Computed values

r²SCAN+SOC run on C18H32Cl2N2O4 [P-1] finished: r2SCAN gap with the coupling = 1.84 eV
r²SCAN+SOC run on Na2UO2(P2O7) [Pna21] finished: r2SCAN gap with the coupling = 2.36 eV
r²SCAN+SOC run on CdBaAs2O7 [P-1] finished: r2SCAN gap with the coupling = 3.48 eV
r²SCAN+SOC run on GeSiS4 [I-4] finished: r2SCAN gap with the coupling = 2.79 eV
r²SCAN+SOC run on MgNa3K3Br8 [R-3m] finished: r2SCAN gap with the coupling = 4.79 eV
r²SCAN+SOC run on LiNaAs2S4 [P1] finished: r2SCAN gap with the coupling = 1.58 eV
r²SCAN+SOC run on C17H19IrOS [P-1] finished: r2SCAN gap with the coupling = 2.02 eV
r²SCAN+SOC run on Ge3SeS2 [P2_1/m] finished: r2SCAN gap with the coupling = 0.61 eV
r²SCAN+SOC run on CaSr2TeO6 [R-3] finished: r2SCAN gap with the coupling = 4.34 eV; vs expt.: CaSr2TeO6 (monoclinic double perovskite, P21/c): band gap 3.75 eV (ceramic, UV-vis diffuse reflectance)
r²SCAN+SOC run on Rb2K3NaF6 [C2/m] finished: r2SCAN gap with the coupling = 6.60 eV
r²SCAN+SOC run on C8H8N2Se [P2_1/c] finished: r2SCAN gap with the coupling = 3.15 eV
r²SCAN+SOC run on Cs2Cu2HfS4 [C2/m] finished: r2SCAN gap with the coupling = 0.34 eV